Crystal & Symmetry & Case & experimental value & Method & Remark & Result \\
\hline
tetragonal Pb₄AgNi & P4/mmm, No. 123 & - & - & r2SCAN & - & a 4.717 angstrom; cell length c 6.973 angstrom; D$_{calc}$ 10.65 g/cm^3; nearest-neighbor distance averaged over all atoms 2.874 angstrom \\
L10 MnGa & P4/mmm & +3% uniaxial strain along [110] & - & PBEsol & not the ground state & a 2.796 angstrom; cell length c 3.280 angstrom; D$_{calc}$ 8.086 g/cm^3; nearest-neighbor distance averaged over all atoms 2.532 angstrom; minimum first-shell distance around Mn 2.532 angstrom; largest Mn–ligand distance in the first coordination shell 2.796 angstrom \\
Sr2Au3Ga4Bi & C222 & Cd substituting for Au (5-fold site), 1 in 9 & - & r2SCAN & - & a 6.431 angstrom; b-axis lattice constant 6.444 angstrom; cell length c 11.12 angstrom; mean distance between the dopant and its 5 nearest neighbours 2.724 angstrom; relative change in volume per atom 1.029 % \\
Ca$_{2}$TiRh$_{3}$ & R$\bar{3}$m & ε$_{biax}$ = +2.4% in the (11$\bar{2}$0) plane & - & r2SCAN & - & a 5.775 angstrom; cell length c 11.96 angstrom; D$_{calc}$ 6.438 g/cm^3; nearest-neighbor distance averaged over all atoms 2.712 angstrom; minimum first-shell distance around Rh 2.576 angstrom; largest Rh–ligand distance in the first coordination shell 3.265 angstrom \\
Pt2Se3Te & P3m1 & +2% uniaxial strain along [1-100] & - & r2SCAN+D3(BJ) & - & a 3.872 angstrom; cell length c 10.16 angstrom; D$_{calc}$ 9.626 g/cm^3; nearest-neighbor distance averaged over all atoms 2.559 angstrom; minimum first-shell distance around Se 2.534 angstrom; largest Se–ligand distance in the first coordination shell 2.580 angstrom \\
RbKFe$_{2}$Se$_{4}$ & C2 & phosphorus dopant on a selenium site (P$_\text{Se}$) (5-fold site), sublattice concentration 1/16 & - & r2SCAN & - & a 7.407 angstrom; b-axis lattice constant 12.05 angstrom; cell length c 5.652 angstrom; mean distance between the dopant and its 2 nearest neighbours 2.216 angstrom; relative change in volume per atom -0.507 % \\
BaFeO$_{3}$ & Pm$\bar{3}$m & - & a = 3.97 Å (cubic perovskite, powder) & PBEsol & - & a 3.886 angstrom \\
CaTiF$_{5}$ & C2/c & - & b = 6.614 Å (single crystal, X-ray diffraction, on the paper's own axes) & r2SCAN & - & a 9.078 angstrom; b-axis lattice constant 6.605 angstrom; cell length c 7.662 angstrom; D$_{calc}$ 2.915 g/cm^3; nearest-neighbor distance averaged over all atoms 1.993 angstrom; angle between the a and c axes of the conventional cell 114.9 degrees \\
BaSrNb$_{4}$O$_{12}$ & P2/m & ε$_{biax}$ = +1.2% in the (100) plane & - & r2SCAN & - & a 5.945 angstrom; b-axis lattice constant 3.920 angstrom; cell length c 10.62 angstrom; D$_{calc}$ 5.289 g/cm^3; nearest-neighbor distance averaged over all atoms 1.989 angstrom; minimum first-shell distance around Nb 1.873 angstrom \\
FrRb$_{3}$Te$_{2}$ & P$\bar{4}$m2 & - & - & r2SCAN & - & a 6.161 angstrom; cell length c 8.711 angstrom \\
YbCl2 & Pbca & - & a = 6.7, b = 13.18, c = 6.96 Å (diffraction, on the paper's own axes) & optB88-vdW & - & a 6.639 angstrom; b-axis lattice constant 12.929 angstrom; cell length c 6.915 angstrom \\
γ-InSe & - & - & a = 4 Å (rhombohedral, X-ray diffraction) & revPBE+D3 & - & a 4.022 angstrom; cell length c 24.565 angstrom \\
BeO & P6$_{3}$/m & - & - & r2SCAN & - & a 6.398 angstrom; cell length c 2.748 angstrom \\
AgAlSiS$_{4}$ & I$\bar{4}$ & ε$_{biax}$ = +1% in the (001) plane & - & r2SCAN & - & a 5.789 angstrom; cell length c 9.305 angstrom; D$_{calc}$ 3.101 g/cm^3; nearest-neighbor distance averaged over all atoms 2.214 angstrom; minimum first-shell distance around Si 2.134 angstrom; largest Si–ligand distance in the first coordination shell 2.134 angstrom \\
Na$_{2}$InGaSe$_{4}$ & I$\bar{4}$ & - & - & PBEsol & - & a 6.720 angstrom; cell length c 9.913 angstrom; D$_{calc}$ 4.054 g/cm^3; nearest-neighbor distance averaged over all atoms 2.549 angstrom \\
Mo$_{4}$WAl & C2/m & ε$_{biax}$ = -2% in the (001) plane & - & r2SCAN & - & a 9.695 angstrom; b-axis lattice constant 3.083 angstrom; cell length c 6.399 angstrom; D$_{calc}$ 10.86 g/cm^3; nearest-neighbor distance averaged over all atoms 2.663 angstrom; minimum first-shell distance around Mo 2.644 angstrom \\
Y$_{2}$Ni$_{3}$TiGe$_{4}$ & C222 & gallium dopant on a germanium site (Ga$_\text{Ge}$) (site 1 of 3), sublattice concentration 1/12 & - & r2SCAN & - & a 5.660 angstrom; b-axis lattice constant 5.662 angstrom; cell length c 10.37 angstrom; mean distance between the dopant and its 4 nearest neighbours 2.400 angstrom; relative change in volume per atom -0.032 % \\
Sc5CSe4 & I4/m & - & - & r2SCAN & - & a 8.465 angstrom; cell length c 5.311 angstrom \\
Sc$_{4}$SiAsS$_{2}$ & P2/m & aluminum dopant on a silicon site (Al$_\text{Si}$), sublattice concentration 1/4 & - & r2SCAN & - & a 6.567 angstrom; b-axis lattice constant 3.761 angstrom; cell length c 6.618 angstrom; mean distance between the dopant and its 6 nearest neighbours 2.740 angstrom; relative change in volume per atom 0.367 % \\
Sc$_{3}$In$_{3}$Ga$_{2}$N$_{8}$ & P2/m & magnesium dopant on a gallium site (Mg$_\text{Ga}$) (site 2 of 2), sublattice concentration 1/4 & - & r2SCAN & - & a 5.491 angstrom; b-axis lattice constant 6.392 angstrom; cell length c 5.543 angstrom; mean distance between the dopant and its 6 nearest neighbours 2.263 angstrom; relative change in volume per atom 0.531 % \\
tetragonal CsAuBr₃ perovskite & I4/mmm, tetragonal & - & a = 7.759, c = 11.308 Å (tetragonal distorted perovskite, powder X-ray diffraction) & r2SCANh & - & a 7.832 angstrom; cell length c 11.493 angstrom \\
Rb3Nb2AsSe11 & Cc & - & - & r2SCAN & - & a 15.263 angstrom; b-axis lattice constant 13.598 angstrom; cell length c 10.155 angstrom; interaxial angle β 99.14 degrees \\
Cs$_{3}$TeO$_{4}$F & P$\bar{4}$3m & - & - & HSE06 & - & a 6.219 angstrom; D$_{calc}$ 4.207 g/cm^3; nearest-neighbor distance averaged over all atoms 2.386 angstrom; Te–neighbour distance averaged over the 4 closest atoms 1.813 angstrom \\
Ir$_{3}$Co$_{5}$ & I4/mmm & iron dopant on a cobalt site (Fe$_\text{Co}$) (next to 8 Co and 4 Ir), sublattice concentration 1/20 & - & r2SCAN & - & a 5.277 angstrom; cell length c 7.199 angstrom; mean distance between the dopant and its 12 nearest neighbours 2.633 angstrom; relative change in volume per atom 0.164 % \\
MgRhN & P42/mmc & - & - & r2SCAN & - & a 3.700 angstrom; cell length c 5.828 angstrom; D$_{calc}$ 5.879 g/cm^3; nearest-neighbor distance averaged over all atoms 2.018 angstrom; Mg–neighbour distance averaged over the 4 closest atoms 2.355 angstrom \\
tetragonal Fe$_{2}$B & - & - & a = 5.11 Å (body-centered tetragonal) & LAK & - & a 5.206 angstrom; cell length c 4.265 angstrom \\
Hg$_{2}$SnSiP$_{4}$ & C2 & - & - & r2SCAN & - & a 8.178 angstrom; b-axis lattice constant 11.11 angstrom; cell length c 5.784 angstrom; D$_{calc}$ 6.003 g/cm^3; nearest-neighbor distance averaged over all atoms 2.368 angstrom \\
CrB-type ZrPd & - & - & - & r2SCAN+rVV10 & - & a 3.348 angstrom; b-axis lattice constant 10.379 angstrom; cell length c 4.332 angstrom \\
ZrTaSi & P-62m & - & - & r2SCAN & - & a 7.041 angstrom; cell length c 3.753 angstrom; D$_{calc}$ 9.282 g/cm^3; nearest-neighbor distance averaged over all atoms 2.689 angstrom; Si–neighbour distance averaged over the 9 closest atoms 2.751 angstrom \\
Hf$_{6}$RuGa$_{2}$ & P$\bar{6}$2m & cadmium dopant on a gallium site (Cd$_\text{Ga}$), sublattice concentration 1/6 & - & r2SCAN & - & a 7.862 angstrom; cell length c 3.329 angstrom; mean distance between the dopant and its 11 nearest neighbours 3.053 angstrom; relative change in volume per atom 1.161 % \\
FrOsF$_{6}$ & R$\bar{3}$ & - & - & r2SCAN & - & a 7.964 angstrom; cell length c 8.180 angstrom; D$_{calc}$ 5.846 g/cm^3; nearest-neighbor distance averaged over all atoms 2.052 angstrom; shortest interatomic distance 1.890 angstrom \\
InGa6As3Sb4 & R3m & -3% biaxial strain in the (0001) plane & - & r2SCAN & - & a 4.117 angstrom; cell length c 74.03 angstrom; D$_{calc}$ 5.706 g/cm^3; nearest-neighbor distance averaged over all atoms 2.534 angstrom; minimum first-shell distance around Ga 2.449 angstrom; largest Ga–ligand distance in the first coordination shell 2.659 angstrom \\